{"compound": "FeIn2O4", "space_group": "I41/amd", "method": "r²SCAN+U", "vibrational entropy S_vib at T = 50 K [J/(mol K)]": 10.5, "vibrational entropy S_vib at T = 100 K [J/(mol K)]": 38.5, "vibrational entropy S_vib at T = 200 K [J/(mol K)]": 98.7, "vibrational entropy S_vib at T = 298 K [J/(mol K)]": 149.8, "vibrational entropy S_vib at T = 600 K [J/(mol K)]": 258.3, "vibrational entropy S_vib at T = 1000 K [J/(mol K)]": 344.4}
{"compound": "Cs4 O4 Zr1", "space_group": "P2₁/c", "method": "r²SCAN+rVV10", "vibrational entropy S_vib at T = 50 K [J/(mol K)]": 70.2, "vibrational entropy S_vib at T = 100 K [J/(mol K)]": 153.9, "vibrational entropy S_vib at T = 200 K [J/(mol K)]": 268.2, "vibrational entropy S_vib at T = 298 K [J/(mol K)]": 344.7, "vibrational entropy S_vib at T = 600 K [J/(mol K)]": 492.3, "vibrational entropy S_vib at T = 1000 K [J/(mol K)]": 603.9}
{"compound": "Cu4 Mn1 Sn1", "space_group": "F4̄3m", "method": "r²SCAN", "vibrational entropy S_vib at T = 50 K [J/(mol K)]": 24.0, "vibrational entropy S_vib at T = 100 K [J/(mol K)]": 78.0, "vibrational entropy S_vib at T = 200 K [J/(mol K)]": 162.0, "vibrational entropy S_vib at T = 298 K [J/(mol K)]": 217.8, "vibrational entropy S_vib at T = 600 K [J/(mol K)]": 319.2, "vibrational entropy S_vib at T = 1000 K [J/(mol K)]": 395.4}
{"compound": "fluorite-type lead fluoride (PbF2)", "method": "r²SCAN", "vibrational entropy S_vib at T = 50 K [J/(mol K)]": 16.2, "vibrational entropy S_vib at T = 100 K [J/(mol K)]": 43.8, "vibrational entropy S_vib at T = 200 K [J/(mol K)]": 85.2, "vibrational entropy S_vib at T = 298 K [J/(mol K)]": 112.8, "vibrational entropy S_vib at T = 600 K [J/(mol K)]": 163.5, "vibrational entropy S_vib at T = 1000 K [J/(mol K)]": 201.3, "measured": "standard entropy 27.35 cal/(mol K) (β, 298 K)"}
{"compound": "δ-bismuth triborate (BiB3O6)", "method": "r²SCAN", "vibrational entropy S_vib at T = 50 K [J/(mol K)]": 9, "vibrational entropy S_vib at T = 100 K [J/(mol K)]": 29, "vibrational entropy S_vib at T = 200 K [J/(mol K)]": 73, "vibrational entropy S_vib at T = 298 K [J/(mol K)]": 118, "vibrational entropy S_vib at T = 600 K [J/(mol K)]": 238, "vibrational entropy S_vib at T = 1000 K [J/(mol K)]": 349}
{"compound": "L21 Co₂VSi", "method": "r²SCAN", "vibrational entropy S_vib at T = 50 K [J/(mol K)]": 2.8, "vibrational entropy S_vib at T = 100 K [J/(mol K)]": 19.6, "vibrational entropy S_vib at T = 200 K [J/(mol K)]": 61.2, "vibrational entropy S_vib at T = 298 K [J/(mol K)]": 94.4, "vibrational entropy S_vib at T = 600 K [J/(mol K)]": 159.6, "vibrational entropy S_vib at T = 1000 K [J/(mol K)]": 209.6}
{"compound": "β-MnO2", "space_group": "P42/mnm", "method": "r²SCAN+U", "vibrational entropy S_vib at T = 50 K [J/(mol K)]": 0.6, "vibrational entropy S_vib at T = 100 K [J/(mol K)]": 5.1, "vibrational entropy S_vib at T = 200 K [J/(mol K)]": 21.6, "vibrational entropy S_vib at T = 298 K [J/(mol K)]": 39.3, "vibrational entropy S_vib at T = 600 K [J/(mol K)]": 81.6, "vibrational entropy S_vib at T = 1000 K [J/(mol K)]": 117.3, "measured": "standard entropy 53.1 J/(mol K) (298.15 K, evaluated compilation)"}
{"compound": "Al1 C1 Ti2", "space_group": "R3̄m", "method": "r²SCAN", "vibrational entropy S_vib at T = 50 K [J/(mol K)]": 2.0, "vibrational entropy S_vib at T = 100 K [J/(mol K)]": 14.0, "vibrational entropy S_vib at T = 200 K [J/(mol K)]": 46.0, "vibrational entropy S_vib at T = 298 K [J/(mol K)]": 74.4, "vibrational entropy S_vib at T = 600 K [J/(mol K)]": 134.8, "vibrational entropy S_vib at T = 1000 K [J/(mol K)]": 183.6}
{"compound": "Ca1 Zn5", "space_group": "P6/mmm", "method": "r²SCAN", "vibrational entropy S_vib at T = 50 K [J/(mol K)]": 25.8, "vibrational entropy S_vib at T = 100 K [J/(mol K)]": 82.8, "vibrational entropy S_vib at T = 200 K [J/(mol K)]": 168.6, "vibrational entropy S_vib at T = 298 K [J/(mol K)]": 225.0, "vibrational entropy S_vib at T = 600 K [J/(mol K)]": 327.0, "vibrational entropy S_vib at T = 1000 K [J/(mol K)]": 403.2}
{"compound": "RbNdS2", "space_group": "R-3m", "method": "r²SCAN+rVV10", "vibrational entropy S_vib at T = 50 K [J/(mol K)]": 19.2, "vibrational entropy S_vib at T = 100 K [J/(mol K)]": 54.4, "vibrational entropy S_vib at T = 200 K [J/(mol K)]": 109.2, "vibrational entropy S_vib at T = 298 K [J/(mol K)]": 146.0, "vibrational entropy S_vib at T = 600 K [J/(mol K)]": 213.6, "vibrational entropy S_vib at T = 1000 K [J/(mol K)]": 264.4}
{"compound": "K2B2Se7", "space_group": "C2/c", "method": "r²SCAN+rVV10", "vibrational entropy S_vib at T = 50 K [J/(mol K)]": 60, "vibrational entropy S_vib at T = 100 K [J/(mol K)]": 150, "vibrational entropy S_vib at T = 200 K [J/(mol K)]": 283, "vibrational entropy S_vib at T = 298 K [J/(mol K)]": 374, "vibrational entropy S_vib at T = 600 K [J/(mol K)]": 552, "vibrational entropy S_vib at T = 1000 K [J/(mol K)]": 689}
{"compound": "O6 Sb1 Sc1 Zn2", "space_group": "R3", "method": "r²SCAN", "vibrational entropy S_vib at T = 50 K [J/(mol K)]": 11, "vibrational entropy S_vib at T = 100 K [J/(mol K)]": 46, "vibrational entropy S_vib at T = 200 K [J/(mol K)]": 125, "vibrational entropy S_vib at T = 298 K [J/(mol K)]": 193, "vibrational entropy S_vib at T = 600 K [J/(mol K)]": 344, "vibrational entropy S_vib at T = 1000 K [J/(mol K)]": 465}